Computed values

With r2SCAN, we obtain for the Zr-Bi compound Zr$_{7}$Bi in Fm-3m a rigidity modulus of 35.8 GPa, an elastic modulus of 95.5 GPa, a lateral contraction ratio ν of 0.33, a crystallographic density D$_{x}$ of 7.61 g/cm³, a bulk modulus of 95.4 GPa and a universal anisotropy of 2.0.
With PBEsol, we obtain for ScIn2AlN4 in R-3m a C$_{13}$ of 99.63 GPa, a C$_{33}$ of 407.7 GPa, a C$_{44}$ of 101.0 GPa, an isotropic Poisson ratio (VRH) of 0.259, a polycrystalline longitudinal elastic wave velocity v$_{l}$ of 7.358 km s⁻¹ and a transverse acoustic velocity v$_{T}$ in polycrystalline form of 4.196 km s⁻¹.
Calculations on the Co-Pt compound CoPt$_{2}$ in Immm with r2SCAN yield an average Bader volume per Co atom of 10.0 Å³ and an average Bader volume per Pt atom of 16.1 Å³.
With PET-OMAD-S (machine-learned potential), we obtain for the Au-Pt compound AuPt$_{2}$ in P-3m1 a heat of formation of 0.04 eV/atom.
Calculations on the barium magnesium phosphide BaMg$_{5}$P$_{4}$ in P-3m1 (+1.5% axial strain in the [1-100] direction) with PBEsol yield a min. optical phonon freq. at Γ (imag. as negative) of 73.32 cm⁻¹, a one-third of the trace of the high-frequency dielectric tensor of 9.193 and a zero-frequency electronic refractive index (directional average) of 3.032.
With r2SCAN, we obtain for IrP2O7 in P-1 a 5d orbital population per Ir atom (occupied states) of 6.7, an occupied Ir 5d band center relative to the valence band maximum of -3.23 eV, a 3p orbital population per P atom (occupied states) of 1.1, an occupied P 3p band center relative to the valence band maximum of -6.99 eV, a 2p orbital population per O atom (occupied states) of 5.0 and an occupied O 2p band center relative to the valence band maximum of -4.67 eV.
With r2SCAN+rVV10, we obtain for SbOF$_{3}$ in P4$_{2}$/mnm a 5s orbital population per Sb atom (occupied states) of 0.6, an occupied Sb 5s band center relative to the valence band maximum of -8.25 eV, a 5p orbital population per Sb atom (occupied states) of 0.9, an occupied Sb 5p band center relative to the valence band maximum of -4.68 eV, a 2p orbital population per O atom (occupied states) of 5.1 and an occupied O 2p band center relative to the valence band maximum of -1.47 eV.
With r2SCAN, we obtain for the palladium gallium telluride Pd$_{8}$Ga$_{2}$Te in C2/m a plasma frequency of 4.49 eV, an rms band velocity at the Fermi level of 5.32 ×10⁵ m/s, a ρ$_{0λ}$ product of 13.8 ×10⁻¹⁶ Ω m², an ω$_{p}$,min of 3.68 eV, a highest plasma frequency ω$_{p}$ in any direction of 4.90 eV and a resistivity scaling figure of merit ρλ for the best axis of 11.9 ×10⁻¹⁶ Ω m².
Calculations on the magnesium iridium germanide Mg$_{2}$Ir$_{2}$Ge$_{3}$ in C2/m with r2SCAN yield a colour parameter L* of 72, a CIE 1976 a* coordinate of 2, a b* (CIELAB color) of 2 and a CIE 1976 a,b chroma of 3.
With r2SCAN + SOC, we obtain for the Mn-Ir-Zn compound MnIrZn$_{2}$ in I4/mmm a spin magnetization of 0.90 T.
With vdW-DF-cx, we obtain for a neutral vacant lead site (site 1 of 2) in lead tin sulfide Pb$_{3}$SnS$_{4}$ in Pmn2$_{1}$ (32-atom cell, μ$_{i}$ = μ$_{i}$(pure element)) (remark: doubtful: it includes the strain energy of another functional's geometry) an energy of formation of 1.85 eV.
With PBEsol, we obtain for the tungsten silicide WSi in P4/nmm (+1% axial strain in the [100] direction) (remark: without LO-TO splitting) a maximum zone-center phonon frequency (no LO-TO splitting) of 383 cm⁻¹.
Calculations on the Rh-Co-Ni compound RhCo$_{3}$Ni in Imm2 with PBEsol yield a net spin moment of 0.00 μB per atom.
With r2SCAN, we obtain for the lanthanum magnesium phosphide LaMg$_{5}$P$_{4}$ in P-3m1 a bulk modulus K of 69 GPa.
Calculations on sodium replacing dysprosium in C-type dysprosia (Wyckoff position 8a (0, 0, 0)) with DD-RSH-CAM (remark: further charges may be stable) yield a 0–0 transition energy for electron capture starting from charge state -1 of 4.48 eV, a Franck–Condon shift for electron capture at charge -1 of 1.47 eV, a ⟨ħω⟩ (e⁻ capture, initial q = -1) of 43 meV, a Huang–Rhys factor (lower bound) for electron capture in the -1 charge state of 34.1, a classical electron capture barrier ΔE$_{b}$ (initial charge -1) of 1.54 eV and a peak emission energy E$_{em}$ for electron capture at charge -1 (if radiative) of 3.01 eV.
Calculations on Al2GeSe in I-42d (-0.8% biaxial strain in the (001) plane) with optB88-vdW yield an electron effective mass of 0.10 m0.
With HSE06, we obtain for the radium manganese uranium oxide Ra$_{2}$MnUO$_{6}$ in Fm-3m a maximum absolute site-projected moment within Mn spheres of 4.25 μ_B and a maximum absolute site-projected moment within U spheres of 0.15 μ_B.
Calculations on In$_{4}$SbTe$_{3}$ in I4/mmm with r2SCAN yield a crystallographic density D$_{x}$ of 6.77 g/cm³, an energy relative to the most stable decomposition products of 84 meV per atom and a total density of states (TDOS) at E$_{F}$ of 0.34 per eV per atom.
With PBEsol+DMFT, we obtain for Co9B2Ge4 in I-42m a largest long-lived d-shell local moment in the paramagnetic state of 0.269 μ_B and a max. d-shell μ$_{inst}$ of 1.423 μ_B.
With r2SCAN, we obtain for the rhodium niobium oxide RhNbO$_{4}$ in I4$_{1}$md an electron polaron coupling constant α of 2.76, an electron polaron binding energy of 149 meV, an electron effective mass including polaronic renormalisation of 5.7 m0, a hole polaron coupling constant (Froehlich alpha) of 1.80, a binding energy E$_{pol}$ of a hole polaron of 96 meV and a m* (hole polaron) of 2.0 m0.
Calculations on KBBF in R32 with HSE06 yield a calculated direct gap E$_{g}$^dir of 8.14 eV. Experiment gives KBe2(BO3)F2 (R32) an optical gap of 9.7 eV (7 K, lowest).
Calculations on the (001) face of ordered Mg$_{0.25}$Hg$_{0.25}$Zn$_{0.5}$S in I-42m with r2SCAN+rVV10 yield a specific surface energy of 0.82 J m⁻².
With HSE06, we obtain for the scandium gallium aluminum oxide ScGaAl$_{2}$O$_{6}$ in P-3m1 a calculated minimum direct band gap of 5.159 eV.
Calculations on a film of C(100) (Fd-3m) on ZnSiAs$_{2}$(100) (I-42d) with r2SCAN+rVV10 yield a shortest distance across the interface of 1.95 Å.